Calculated properties

When Ca4Bi2O [I4/mmm] is calculated with GW (G0W0@r2SCAN), the calculated minimum direct band gap is 2.23 eV, the quasiparticle weight at the valence band maximum is 0.78, the spectral weight of the quasiparticle peak at the CBM is 0.78, the calculated energy gap including spin-orbit interaction is 1.47 eV and the calculated spin-orbit-corrected direct band-gap energy is 1.73 eV.
When antiferrodistortive strontium titanate is calculated with HSEsol, the calculated minimum direct band gap is 3.42 eV, the density ρ is 5.29 g/cc and the energy relative to competing phases is -49 meV per atom. Experiment gives it a band gap of 3.26 eV (perovskite, single crystal, 3 K, optical absorption). Experiment gives SrTiO3 (Pm-3m) a density of 5.12 g/cm³ (293 K).
We ran GW (G0W0@r2SCAN) on BaCa₂As₂O₈ [R3̄] and found that its calculated minimum direct band gap is 7.20 eV, its quasiparticle weight at the valence band maximum is 0.78, its spectral weight of the quasiparticle peak at the CBM is 0.84, its calculated energy gap including spin-orbit interaction is 7.05 eV and its calculated spin-orbit-corrected direct band-gap energy is 7.19 eV.
When barium zinc technetium oxide (Ba₂ZnTcO₆) [Fm3̄m] is calculated with DFT-HSE06, the calculated minimum direct band gap is 1.41 eV.
When RbCeTeSe [R3m] is calculated with DFT-HSE06, the calculated minimum direct band gap is 2.41 eV.
We ran DFT-HSE06 on CaBiO3 [R3] and found that its calculated minimum direct band gap is 3.26 eV, its calculated energy gap including spin-orbit interaction is 3.02 eV and its calculated spin-orbit-corrected direct band-gap energy is 3.22 eV.
When MoBiO₄F [P2₁/c] is calculated with DFT-HSE06, the calculated minimum direct band gap is 4.27 eV, the calculated energy gap including spin-orbit interaction is 3.82 eV and the calculated spin-orbit-corrected direct band-gap energy is 3.94 eV.
When Ag₄SeS [P2₁] is calculated with HSE06+D3, the calculated minimum direct band gap is 0.20 eV, the calculated energy gap including spin-orbit interaction is 0.20 eV, the density ρ is 8.14 g/cc and the energy relative to competing phases is 9 meV per atom. As measured, Ag4SeS (aguilarite, P21/c) has a density of 7.586 g/cm³ (298 K).
We ran r2SCAN+rVV10 on RhIBr₂ [C2/m] and found that its calculated minimum direct band gap is 1.21 eV and its calculated energy gap including spin-orbit interaction is 1.13 eV.
When Gd2O2Se [P-3m1] is calculated with DFT-HSE06, the calculated minimum direct band gap is 3.36 eV. Experiment gives it a band gap of 3.6 eV (powder).
We ran DFT-HSE06 on wurtzite-derived beta-copper gallium oxide (spin-unpolarized) and found that its calculated minimum direct band gap is 1.19 eV and its density ρ is 5.72 g/cc. In experiments on CuGaO2 (R-3m), the density is 6.034 g/cm³ (X-ray). In experiments on CuGaO2 (Pna21), the band gap is 1.47 eV (powder, diffuse reflectance absorption edge).
We ran r2SCAN+U+rVV10 on titanium oxybromide [Pmmn] and found that its calculated minimum direct band gap is 1.41 eV. Measurements on TiOBr (Pmmn) find a band gap of 1.65 eV.
We ran r2SCAN+U on BaMnAs₂O₈ [C2/m] and found that its calculated minimum direct band gap is 2.34 eV.
When KNaCdO2 [C2/m] is calculated with DFT-HSE06, the calculated minimum direct band gap is 2.21 eV and the calculated energy gap including spin-orbit interaction is 2.17 eV.
When BiLiAs₂O₇ [C2] is calculated with DFT-r2SCAN, the calculated minimum direct band gap is 3.71 eV and the calculated energy gap including spin-orbit interaction is 3.12 eV.
We ran r2SCAN0 on alpha-Li2IrO3 [C2/m] and found that its calculated minimum direct band gap is 2.75 eV. Measurements on it find a band gap of 0.34 eV (optical conductivity onset).
When AlOCl [Pmmn] is calculated with DFT-HSE06, the calculated minimum direct band gap is 7.61 eV and the calculated energy gap including spin-orbit interaction is 7.42 eV.
We ran r2SCAN+rVV10 on Tl2CdI2F2 [I4/mmm] and found that its calculated minimum direct band gap is 2.44 eV and its calculated energy gap including spin-orbit interaction is 1.58 eV.
We ran DFT-HSE06 on strontium calcium manganese oxide (Sr₆CaMn₄O₁₃) [P2₁] and found that its calculated minimum direct band gap is 3.63 eV.
We ran DFT-HSE06 on lithium silver copper fluoride (Li₃Ag₃CuF₈) [C2/m] and found that its calculated minimum direct band gap is 3.59 eV.
When cadmium zinc oxide (CdZn₄O₅) [Pna2₁] is calculated with DFT-HSE06, the calculated minimum direct band gap is 2.09 eV, the density ρ is 5.94 g/cc and the energy relative to competing phases is 15 meV per atom.
When vanadium selenide (V₂Se₉) [C2/c] is calculated with DFT-HSE06, the calculated minimum direct band gap is 1.74 eV and the calculated energy gap including spin-orbit interaction is 1.63 eV.
When barium tantalum oxynitride [Cmcm] is calculated with DFT-HSE06, the calculated minimum direct band gap is 1.99 eV and the calculated energy gap including spin-orbit interaction is 1.97 eV. As measured, BaTaO2N (cubic perovskite, Pm-3m) has a band gap of 1.8 eV (powder, diffuse reflectance).
We ran DFT-HSE06 on potassium bismuth manganese chloride (KBiMnCl₆) [P3̄1c] and found that its calculated minimum direct band gap is 4.76 eV and its calculated energy gap including spin-orbit interaction is 3.75 eV.